* lutetium molybdenum oxide (LuMoO4) in C2/c: harmonic phonons in HSE06 (with PBEsol+U's Born charges) HSE06 vibrational entropy S_vib at 298 K 118.2 J/(mol K), HSE06 harmonic constant-volume heat capacity C_V at 298 K 113.4 J/(mol K), upper-to-lower edge frequency ratio of the lowest phonon band gap (HSE06, 1 if no gap) 1.05, maximum HSE06 phonon frequency at Γ (no NAC) 832 cm^-1, largest imaginary phonon frequency (HSE06, given as negative, 0 if none) 0 cm^-1, wavenumber of the lowest-lying q = 0 optical phonon at the HSE06 level (negative for an unstable mode) 109 cm^-1
* Cu2 Ge1 S2 Se2 Zn1 in Pmn21: harmonic phonons in HSE06 (as a correction to r2SCAN's) HSE06 vibrational entropy S_vib at 298 K 267.2 J/(mol K), HSE06 harmonic constant-volume heat capacity C_V at 298 K 184.8 J/(mol K), upper-to-lower edge frequency ratio of the lowest phonon band gap (HSE06, 1 if no gap) 1.15, maximum HSE06 phonon frequency at Γ (no NAC) 381 cm^-1, largest imaginary phonon frequency (HSE06, given as negative, 0 if none) 0 cm^-1, wavenumber of the lowest-lying q = 0 optical phonon at the HSE06 level (negative for an unstable mode) 58 cm^-1
* orthorhombic perovskite neodymium gallate (NdGaO3): harmonic phonons in HSE06 (as a correction to r2SCAN's) HSE06 vibrational entropy S_vib at 298 K 102.0 J/(mol K), HSE06 harmonic constant-volume heat capacity C_V at 298 K 99.0 J/(mol K), upper-to-lower edge frequency ratio of the lowest phonon band gap (HSE06, 1 if no gap) 1.06, maximum HSE06 phonon frequency at Γ (no NAC) 698 cm^-1, largest imaginary phonon frequency (HSE06, given as negative, 0 if none) 0 cm^-1, wavenumber of the lowest-lying q = 0 optical phonon at the HSE06 level (negative for an unstable mode) 94 cm^-1 [experiment: heat capacity = 423 J/(mol K) for Nd4Ga4O12 (295 K, quoted experimental value)]
* O7 Si2 Ti2 in C2/m: harmonic phonons in HSE06 (with PBEsol+U's Born charges) HSE06 vibrational entropy S_vib at 298 K 160 J/(mol K), HSE06 harmonic constant-volume heat capacity C_V at 298 K 180 J/(mol K), upper-to-lower edge frequency ratio of the lowest phonon band gap (HSE06, 1 if no gap) 1.16, maximum HSE06 phonon frequency at Γ (no NAC) 1184 cm^-1, largest imaginary phonon frequency (HSE06, given as negative, 0 if none) 0 cm^-1, wavenumber of the lowest-lying q = 0 optical phonon at the HSE06 level (negative for an unstable mode) 134 cm^-1
* lithium tantalum niobium oxide (Li4TaNb3O12) in R3: harmonic phonons in HSE06 (as a correction to r2SCAN's) HSE06 vibrational entropy S_vib at 298 K 350 J/(mol K), HSE06 harmonic constant-volume heat capacity C_V at 298 K 376 J/(mol K), upper-to-lower edge frequency ratio of the lowest phonon band gap (HSE06, 1 if no gap) 1.12, maximum HSE06 phonon frequency at Γ (no NAC) 920 cm^-1, largest imaginary phonon frequency (HSE06, given as negative, 0 if none) 0 cm^-1, wavenumber of the lowest-lying q = 0 optical phonon at the HSE06 level (negative for an unstable mode) 126 cm^-1
* In2AsP in P-4m2: harmonic phonons in HSE06 (as a correction to r2SCAN's) HSE06 vibrational entropy S_vib at 298 K 138.4 J/(mol K), HSE06 harmonic constant-volume heat capacity C_V at 298 K 92.4 J/(mol K), upper-to-lower edge frequency ratio of the lowest phonon band gap (HSE06, 1 if no gap) 1.16, maximum HSE06 phonon frequency at Γ (no NAC) 302 cm^-1, largest imaginary phonon frequency (HSE06, given as negative, 0 if none) 0 cm^-1, wavenumber of the lowest-lying q = 0 optical phonon at the HSE06 level (negative for an unstable mode) 64 cm^-1
* Rb4Fe2O5 in C2/c: harmonic phonons in HSE06 (as a correction to r2SCAN's, with PBEsol+U's Born charges) HSE06 vibrational entropy S_vib at 298 K 360 J/(mol K), HSE06 harmonic constant-volume heat capacity C_V at 298 K 236 J/(mol K), upper-to-lower edge frequency ratio of the lowest phonon band gap (HSE06, 1 if no gap) 1.08, maximum HSE06 phonon frequency at Γ (no NAC) 760 cm^-1, largest imaginary phonon frequency (HSE06, given as negative, 0 if none) 0 cm^-1, wavenumber of the lowest-lying q = 0 optical phonon at the HSE06 level (negative for an unstable mode) 27 cm^-1
* cubic spinel zinc gallate (ZnGa2O4): harmonic phonons in HSE06 (as a correction to r2SCAN's) HSE06 vibrational entropy S_vib at 298 K 121.1 J/(mol K), HSE06 harmonic constant-volume heat capacity C_V at 298 K 131.6 J/(mol K), upper-to-lower edge frequency ratio of the lowest phonon band gap (HSE06, 1 if no gap) 1.03, maximum HSE06 phonon frequency at Γ (no NAC) 716 cm^-1, largest imaginary phonon frequency (HSE06, given as negative, 0 if none) 0 cm^-1, wavenumber of the lowest-lying q = 0 optical phonon at the HSE06 level (negative for an unstable mode) 135 cm^-1 [experiment: highest zone-centre phonon = 714 cm⁻¹ (Raman)]
* SrCrTeO6 in P312: harmonic phonons in HSE06 (with PBEsol+U's Born charges) HSE06 vibrational entropy S_vib at 298 K 166.5 J/(mol K), HSE06 harmonic constant-volume heat capacity C_V at 298 K 162.9 J/(mol K), upper-to-lower edge frequency ratio of the lowest phonon band gap (HSE06, 1 if no gap) 1.05, largest imaginary phonon frequency (HSE06, given as negative, 0 if none) 0 cm^-1, HSE06 mean phonon frequency ⟨ω⟩ 394 cm^-1, ZPE (HSE06) 73.3 meV atom⁻¹
* gadolinium gallium oxide (Gd3GaO6) in Cmc21: harmonic phonons in HSE06 (as a correction to r2SCAN's, with PBEsol's Born charges) HSE06 vibrational entropy S_vib at 298 K 221 J/(mol K), HSE06 harmonic constant-volume heat capacity C_V at 298 K 201 J/(mol K), upper-to-lower edge frequency ratio of the lowest phonon band gap (HSE06, 1 if no gap) 1.09, maximum HSE06 phonon frequency at Γ (no NAC) 672 cm^-1, largest imaginary phonon frequency (HSE06, given as negative, 0 if none) 0 cm^-1, wavenumber of the lowest-lying q = 0 optical phonon at the HSE06 level (negative for an unstable mode) 71 cm^-1